The first ionization potential of manganese is 717 kJ/mol.

What is the first ionization potential of iron? It is 762 kJ/mol.

Cobalt has a first ionization potential of 760 kJ/mol.

Nickel has a first ionization potential of 737 kJ/mol.

Tables give the first ionization potential of copper as 745 kJ/mol.

The element zinc has a first ionization potential of 906 kJ/mol.

Tables give the first ionization potential of gallium as 579 kJ/mol.

The first ionization potential of germanium is 762 kJ/mol.

The measured first ionization potential of arsenic is 944 kJ/mol.

The element selenium has a first ionization potential of 941 kJ/mol.